First-principles data

When Rh3Ir in Pm-3m is calculated with PBEsol+DMFT, the electronic specific heat coefficient Cel/T is 13.236 mJ/(mol K²).
When 3R-niobium(IV) selenide (NbSe2) in R3m, #160 (uniaxial [112̄0] strain of -1.5%) is calculated with PBEsol+DMFT, the electronic specific heat coefficient Cel/T is 7.809 mJ/(mol K²). Measurements on NbSe2 (P63/mmc) find a Sommerfeld coefficient of 19.08 mJ/(mol K²) (from 0.6 to 10 K, by relaxation calorimetry, on a single crystal).
When Ru₂Ir₂Co₅Pt in C2/m, #12 is calculated with PBEsol+DMFT, the electronic specific heat coefficient Cel/T is 71.33 mJ/(mol K²).
When TaNb₂ in I4/mmm, #139 is calculated with PBEsol+DMFT, the electronic specific heat coefficient Cel/T is 10.293 mJ/(mol K²).
We ran PBEsol+DMFT on HfTiSSe₂Te in Pm, #6 (+4.5% shear deformation between [001] and [010]) (remark: doubtful: the cells may differ in a second way, such as a distortion that only some of them made, so their differences needn't come from the stated change) and found that its electronic specific heat coefficient Cel/T is 1.260 mJ/(mol K²).
We ran PBEsol+DMFT on TiVO4 in I41md and found that its electronic specific heat coefficient Cel/T is 43.656 mJ/(mol K²).
We ran PBEsol+DMFT on TaVB₂ in Pm, #6 and found that its electronic specific heat coefficient Cel/T is 3.052 mJ/(mol K²).
We ran PBEsol+DMFT on WMo₂O₈ in C2/m, #12 and found that its electronic specific heat coefficient Cel/T is 7.66 mJ/(mol K²).
When Ni3Pt4Cu in P4/mmm (at 10 GPa) is calculated with PBEsol+DMFT, the electronic specific heat coefficient Cel/T is 47.224 mJ/(mol K²).
We ran PBEsol+DMFT on Y₂Co₃Al in R3̄m, #166 and found that its electronic specific heat coefficient Cel/T is 16.530 mJ/(mol K²).
We ran PBEsol+DMFT on RhCu₃ in I4/mmm, #139 and found that its electronic specific heat coefficient Cel/T is 6.204 mJ/(mol K²).
When a slab cut parallel to the (101) plane of NbIr (approximately 9 Å thick) is calculated with PBEsol+DMFT, the electronic specific heat coefficient Cel/T is 4.180 mJ/(mol K²).
When Ti₃Co₃NiPtAl₂ in Cm, #8 (uniaxial [010] strain of -3.6%) is calculated with PBEsol+DMFT, the electronic specific heat coefficient Cel/T is 37.91 mJ/(mol K²).
When the LaRu₂SiAs(100) surface in I4mm, #107 (6.3 Å thick film) is calculated with PBEsol+DMFT, the electronic specific heat coefficient Cel/T is 13.815 mJ/(mol K²).
We ran PBEsol+DMFT on MgZrPdCd in F4̄3m, #216 and found that its electronic specific heat coefficient Cel/T is 4.340 mJ/(mol K²).
We ran PBEsol+DMFT on fluorite-type cobalt disilicide (CoSi2) and found that its electronic specific heat coefficient Cel/T is 2.589 mJ/(mol K²). Measurements on it find a Sommerfeld coefficient of 3.69 mJ/(mol K²) (low-temperature specific heat).
When Ti₄Ni₃ in P6/mmm, #191 is calculated with PBEsol+DMFT, the electronic specific heat coefficient Cel/T is 18.641 mJ/(mol K²).
When Hf₂NbSb in P4/mmm, #123 is calculated with PBEsol+DMFT, the electronic specific heat coefficient Cel/T is 5.952 mJ/(mol K²).
When Ni₃AgN in Pm3̄m, #221 ((001)-plane biaxial strain: +1.5%) is calculated with PBEsol+DMFT, the electronic specific heat coefficient Cel/T is 29.565 mJ/(mol K²).
We ran PBEsol+DMFT on SrNb₂O₅ in Cmmm, #65 and found that its electronic specific heat coefficient Cel/T is 4.304 mJ/(mol K²).
When the RuPt₂(001) surface in I4/mmm, #139 (11.7 Å thick film) is calculated with PBEsol+DMFT, the electronic specific heat coefficient Cel/T is 9.747 mJ/(mol K²).
When B2 TiRu in Pm-3m (-3% uniaxial strain along [111]) is calculated with PBEsol+DMFT, the electronic specific heat coefficient Cel/T is 1.324 mJ/(mol K²).
When MgNbCo2 in Fm-3m is calculated with PBEsol+DMFT, the electronic specific heat coefficient Cel/T is 19.132 mJ/(mol K²).
We ran PBEsol+DMFT on manganese disilicide (MnSi2) in Fm3̄m, #225 and found that its electronic specific heat coefficient Cel/T is 35.16 mJ/(mol K²).